First-principles data

* monoclinic cerium disulfide: r2SCAN density 5.02 g/cm³; vs experimental value: CeS2 (orthorhombic, Pnma): density = 4.9 g/cm³
* zeolite SSZ-24 (silicon dioxide): r2SCAN electron density of states mass 0.66 m_e, effective density of conduction states at 300 K 1.3e+19 per cm³, distance to the next conduction band 0.75 eV, hole mass 2.9 m_e, hole density of states mass 6.1 m_e, effective density of valence states at 300 K 3.8e+20 per cm³
* rutile SnO2 [P42/mnm]: r2SCAN volume 12.1 Å³ per atom; vs experimental value: volume = 11.92 Å³/atom (diffraction)
* Ag2Pu2O7 (silver plutonium oxide) [No. 12]: r²SCAN+U energy above hull 99 meV/atom, density 8.56 g/cm³
* AgAl4Si (silver aluminum silicide) [No. 166]: r2SCAN volume 18.2 Å³ per atom
* Nd3FeO6 (neodymium iron oxide) [No. 36]: r²SCAN+U and HSE06 elastic constant (C11) 221 GPa, elastic constant (C12) 82.2 GPa, elastic constant (C13) 91.4 GPa, elastic constant (C22) 216 GPa, elastic constant (C23) 91.7 GPa, elastic constant (C33) 264 GPa
* Tb on GaAs(001): r²SCAN with HSE06 band edges (remark: this method failed a lab check: a barrier's change between two contacts on one III–V crystal; this method failed a lab check: a barrier's change between two nitrides or other such compounds on Si or Ge; 4f levels left out) electron barrier 0.09 eV, hole barrier 1.14 eV; vs experimental value: Tb on GaAs: Schottky barrier for electrons = 0.84 eV (single crystal, (100) face, n-type, I-V)
* La3Ir4P4 (lanthanum iridium phosphide) [No. 71], neutral interstitial lanthanum, 33-atom simulation cell, with respect to the elemental phases: r2SCAN formation energy 4.37 eV
* Li2S·5H2O [No. 63]: r²SCAN+rVV10 volume 8.0 Å³ per atom
* HgPb4Se3Te2 [No. 160]: r2SCAN (remark: without LO-TO splitting) highest zone-center phonon 139 cm⁻¹
* LiNbWO6 (lithium niobium tungsten oxide) [No. 113]: r2SCAN hole mass (in the ab plane) 2.1 m_e, hole mass (along c) 12 m_e
* intermetallic Li2Ga [No. 63], -2% [010] uniaxial strain: r2SCAN volume 15.1 Å³ per atom; vs experimental value: unstrained Li2Ga (Cmcm): volume = 15.83 Å³/atom (diffraction)
* Pd0.067B0.933N [No. 194], configurationally random alloy: r²SCAN+rVV10 (remark: The cell didn't keep the structure that is given, since its atoms moved up to 1.4 Å from their sites and it was strained by 8%, so its values are those of a distorted form) mean sizes of spin moments in atomic spheres (Pd) 0.31 μB
* Nb3S5 (niobium sulfide) [No. 1]: HSE06 + SOC undoped Seebeck coefficient (best conducting, 300 K) 33 μV/K, undoped Seebeck coefficient (best conducting, 600 K) 21 μV/K, undoped Seebeck coefficient (best conducting, 900 K) 33 μV/K, undoped Seebeck coefficient (second, 300 K) -53 μV/K, undoped Seebeck coefficient (second, 600 K) -7 μV/K, undoped Seebeck coefficient (second, 900 K) 27 μV/K
* LiAg3Mn2O6 (lithium silver manganese oxide) [No. 12]: r²SCAN + SOC magnetic anisotropy constant 0.0045 MJ/m³, magnetic anisotropy energy 0.0019 meV per magnetic atom
* C5H5F3Zr [No. 11], external pressure of 1.5 GPa: HSE06+D3 lattice constant a 5.568 Å, lattice constant b 9.648 Å, lattice constant c 6.111 Å, density 2.381 g/cm³, mean distance to the nearest neighbour 1.320 Å, mean distance from the F site to its first shell of neighbours 2.233 Å
* intermetallic TaWMo [No. 42]: r2SCAN volume 16.4 Å³ per atom
* intermetallic LaMgIr [No. 62]: r2SCAN electrons per atom (filled shells, La 5d) 2.4, band centre from the Fermi level (filled shells, La 5d) -2.50 eV, electrons per atom (filled shells, La 4f) 0.2, band centre from the Fermi level (filled shells, La 4f) -1.85 eV, electrons per atom (filled shells, Ir 5d) 8.3, band centre from the Fermi level (filled shells, Ir 5d) -2.32 eV
* Ba2UCd2As4 (barium uranium cadmium arsenide) [No. 12]: r²SCAN+rVV10 mean Bader charge (Ba) 1.34 e, mean Bader charge (U) 1.71 e, mean Bader charge (Cd) 0.36 e, mean Bader charge (As) -1.28 e
* YSc2 [C2/m], (20-1) surface, ending in 2 Sc over Y: r2SCAN outer atoms move out from slab middle (Sc) -0.24 Å
* LaNb7O12 (lanthanum niobium oxide) [No. 14]: r²SCAN + SOC (remark: The undoped crystal's own electrons and holes change the coefficient by 10 μV/K or more up to 10¹⁹ per cm³ at 600 K and up to 10²⁰ at 900 K, and the second set's often at heavier doping and lower temperature too. Those values hang on the gap, and on giving electrons and holes the same relaxation time. r2SCAN usually makes a gap too narrow. In the DFT code and without spin-orbit coupling, HSE06 gives these bands a gap of 1.21 eV) undoped conductivity over relaxation time (300 K) 2.1e-05 ×10¹⁸ per Ω m s, undoped conductivity over relaxation time (600 K) 0.015 ×10¹⁸ per Ω m s, undoped conductivity over relaxation time (900 K) 0.14 ×10¹⁸ per Ω m s
* RuAl2 [I4/mmm]: r²SCAN + SOC (remark: The undoped crystal's own electrons and holes change the coefficient by 10 μV/K or more up to 10¹⁹ per cm³ at 300 K, up to 10²⁰ at 600 K and up to 10²⁰ at 900 K, and the second set's often at heavier doping and lower temperature too. Those values hang on the overlap, and on giving electrons and holes the same relaxation time. HSE06 gives these bands a gap of 0.45 eV) undoped Seebeck coefficient (300 K) 41 μV/K, undoped Seebeck coefficient (600 K) 52 μV/K, undoped Seebeck coefficient (900 K) 63 μV/K
* Sc3Co3SnGe2 [P-62m]: r2SCAN computed band gap 0.00 eV
* intermetallic PdIn3 [No. 62]: r2SCAN reflectance (450 nm) 74 %, reflectance (550 nm) 74 %, reflectance (633 nm) 74 %, reflectance (650 nm) 74 %